Calculated properties

With r2SCAN, we obtain for KGdTa2O7 (P4/mmm) an energy above hull of 132 meV/atom, a cohesive energy of 6.81 eV/atom, a density of 6.84 g/cm³ and a formation energy with spin-orbit coupling of -3.112 eV/atom.
With r2SCAN+U, we obtain for F₆NpSr (Fm-3m) a calculated least direct gap of 3.02 eV and a calculated band gap with spin-orbit coupling of 2.78 eV.
With r2SCAN, we obtain for CaCu₂In₃ (P6/mmm) a reflectance (450 nm) of 61 %, a reflectance (550 nm) of 62 %, a reflectance (633 nm) of 62 % and a reflectance (650 nm) of 62 %.
With PBEsol, we obtain for FeSi-type CoSi an energy of formation of -0.7 eV per atom. In experiments on CoSi (P213), the formation enthalpy is -100.5 kJ/mol, or -0.5208 eV/atom (cubic).
Calculations on La2ZnNiO6 (C2/m) with r2SCAN+U yield a field gradient Vzz (La) of -7.41 ×10²¹ V/m², a field gradient's asymmetry (La) of 0.84, a quadrupole coupling size (La) of 36.9 MHz, a highest NQR line (La) of 7.32 MHz, a field gradient Vzz (Zn) of 0.49 ×10²¹ V/m² and a field gradient's asymmetry (Zn) of 0.66.
With AMSET without the carriers' screening of phonons (r2SCAN's bands fitted to HSE06's, with spin-orbit coupling), we obtain for In₄S₃ (Pnnm) (temperature: 600, bands: hse06, carriers: holes, doping: 19) a mobility of holes at 600 K by AMSET of 21 cm²/(V s), a mobility of holes at 600 K by AMSET along the second-best axis of 17 cm²/(V s), a share of polar phonons in the pure crystal's scattering of holes at 600 K of 94 %, a rate at which polar phonons scatter holes in the pure crystal at 600 K of 188.2 per ps, a mobility with 10¹⁹ holes per cm³ at 600 K by AMSET of 19 cm²/(V s) and a conductivity with 10¹⁹ holes per cm³ at 600 K by AMSET of 31 S/cm.
Calculations on InO₄RbSi (P31c) with HSE06 yield a calculated least direct gap of 4.66 eV and a calculated band gap with spin-orbit coupling of 4.66 eV.
With r2SCAN + spin-orbit coupling, we obtain for holes in SrSm2Al2O7 (I4/mmm) a highest power factor over relaxation time (300 K) of 12 ×10¹⁰ W/(m K² s), a highest power factor over relaxation time (600 K) of 31 ×10¹⁰ W/(m K² s) and a highest power factor over relaxation time (900 K) of 45 ×10¹⁰ W/(m K² s).
With r2SCAN, we obtain for Al₂BaMg₅ (Immm) a colour CIELAB (L*) of 86, a colour CIELAB (a*) of -2, a colour CIELAB (b*) of -1 and a colour CIELAB (C*) of 2.
With r2SCAN+rVV10 and r2SCAN, we obtain for ZnAl2Te4 (P-42m) an electron Frohlich coupling of 0.474, an electron polaron binding of 14 meV, an electron polaron mass of 0.44 m_e, a hole Frohlich coupling of 0.612, a hole polaron binding of 18 meV and a hole polaron mass of 0.61 m_e.
With r2SCAN with HSE06 band edges, we obtain for a vacant Sr site in Ga₃O₁₄SbSi₂Sr₃ (P321) (under the most favorable growth conditions for the defect) a formation energy with Fermi level at valence band top (charge +1) of 4.03 eV, a formation energy with Fermi level at valence band top (charge -1) of 5.88 eV and a formation energy with Fermi level at valence band top (charge -2) of 7.88 eV.
With r2SCAN + spin-orbit coupling, we obtain for CB electrons in I₂OSr₂ (Ibam) a Seebeck coefficient at 600 K (doping 1e+18 per cm³) of -501 μV/K, a Seebeck coefficient at 600 K (doping 1e+19 per cm³) of -305 μV/K and a Seebeck coefficient at 600 K (doping 1e+20 per cm³) of -130 μV/K.
With r2SCAN+D3(BJ), we obtain for S₂V (R-3m) (+1.6% equibiaxial strain in (0001)) (remark: without LO-TO splitting) a top optical phonon of 409 cm⁻¹. Measurements on unstrained S2V (P-3m1) find a highest zone-centre phonon of 390 cm⁻¹ (powder, 5 K, far-infrared absorption in a CsI pellet).
Calculations on Ag₂BaGe₂ (I4/mmm) with r2SCAN yield a density of states within about 0.2 eV of the Fermi level of 0.352 states/eV per atom.
Calculations on P42/mnm TiO2(100) on I41/amd ZrSiO4(110), fit 2 with r2SCAN+rVV10 with HSE06 band edges yield a valence offset (film less substrate) of 0.600 eV and a conduction offset (film less substrate) of -2.52 eV.
With LDA, we obtain for HfSe₆Sn₂ (P-31m) (remark: doubtful: the gap is so narrow that the bands may be crossed or inverted) a calculated band gap of 0.0 eV.
With r2SCAN, harmonic, we obtain for O₇Sc₂Ti₂ (Fd-3m) a lowest optical phonon at Γ (negative if imaginary) by r2SCAN of -122 cm⁻¹, a highest phonon at Γ without the LO shift by r2SCAN of 836 cm⁻¹, a lowest phonon among the waves that double the cell (negative if imaginary) by r2SCAN of -115 cm⁻¹, a most imaginary phonon (negative, or 0 if there is none) by r2SCAN of -122 cm⁻¹ and a top of the phonon spectrum by r2SCAN of 866 cm⁻¹.
With TM, we obtain for CaSn2S3 (P-3m1) a hole mass (harmonic mean over directions) of 0.207 m_e.
With r2SCAN, we obtain for Cu2ZnSiSe4 (I-42m) a mean on site force constant (Cu) of 69 N/m, a mean on site force constant (Zn) of 87 N/m, a mean on site force constant (Si) of 216 N/m and a mean on site force constant (Se) of 150 N/m.
With r2SCAN, we obtain for Mg4Ir3Cu (I4/mmm) a resistivity times mean free path along worst axis of 14.0 ×10⁻¹⁶ Ω m².
With HSE06, we obtain for AgBi₅S₈ (C2/m) a calculated least direct gap of 0.81 eV.
Calculations on ordered Ta₂Mo₀.₅W₀.₅Fe (P4/mmm) (SL with (m, n) = (1, 1)) with LDA yield a net moment of 0.1 μB per atom.
With r2SCAN, we obtain for BaCaMg₂Pd (P4/mmm) a field gradient Vzz (Pd) of 12.2 ×10²¹ V/m², a field gradient's asymmetry (Pd) of 0.00, a quadrupole coupling size (Pd) of 194 MHz and a highest NQR line (Pd) of 58.3 MHz.
With HSE06, we obtain for Cd₂Li₃O₆Ru (C2/m) a calculated band gap of 2.5 eV.
With OFR2, we obtain for Ba₂CuH₆ (I4/mmm) a volume of 13 Å³ per atom.
Calculations on CoCuNi₂ (R3m) with r2SCAN (remark: metallic, and in good metals electrons carry most of the heat) yield a bulk over shear modulus of 2.41, a longitudinal sound speed of 5.86 km/s, a transverse sound speed of 3.03 km/s, a mean sound speed of 3.39 km/s, a Debye temperature of 457 K and a minimum lattice thermal conductivity of 1.4 W/(m K).
With r2SCAN+rVV10, we obtain for Ge₂NOSr₆ (Fm-3m) an absorption of a small sphere in water (400 to 700 nm) of 6.9 μm²/μm³ and an absorption of a small sphere in water (700 to 1350 nm) of 8.2 μm²/μm³.
With r2SCAN with HSE06 band edges, we obtain for F on O's site in BaMoO4 (P21/m) (site 2e at 0.36 0.25 0.01) (remark: further charges may be stable) a unpaired electrons (charge +1) of 0.00 and a unpaired electrons (charge 0) of 1.
Calculations on holes in Zn3Al2Se6 (R3) with HSE06 + spin-orbit coupling yield a highest power factor over relaxation time (300 K) of 7.4 ×10¹⁰ W/(m K² s), a highest power factor over relaxation time (600 K) of 20 ×10¹⁰ W/(m K² s) and a highest power factor over relaxation time (900 K) of 33 ×10¹⁰ W/(m K² s).
With r2SCAN, we obtain for LaRu₂Si₂Y (P4mm) a reflectance (450 nm) of 43 %, a reflectance (550 nm) of 47 %, a reflectance (633 nm) of 46 % and a reflectance (650 nm) of 47 %.
Calculations on antisite Ga on the In sublattice in luzonite-type In₀.₂₅Ga₀.₇₅As (under the most favorable growth conditions for the defect) with r2SCAN+rVV10 with HSE06 band edges (remark: Its formation energy is below zero at every Fermi level, so either the crystal takes up this defect in bulk, or a competing phase that would limit it isn't listed) yield a formation energy with Fermi level in mid gap of -0.16 eV.
With r2SCAN+rVV10, we obtain for As₂GeLa₄Se (P2/m) a band centre from the Fermi level (filled shells, Ge 4p) of -0.85 eV, an electrons per atom (filled shells, As 4s) of 1.5, a band centre from the Fermi level (filled shells, As 4s) of -9.94 eV, an electrons per atom (filled shells, As 4p) of 3.8, a band centre from the Fermi level (filled shells, As 4p) of -1.99 eV and an electrons per atom (filled shells, Se 4p) of 4.6.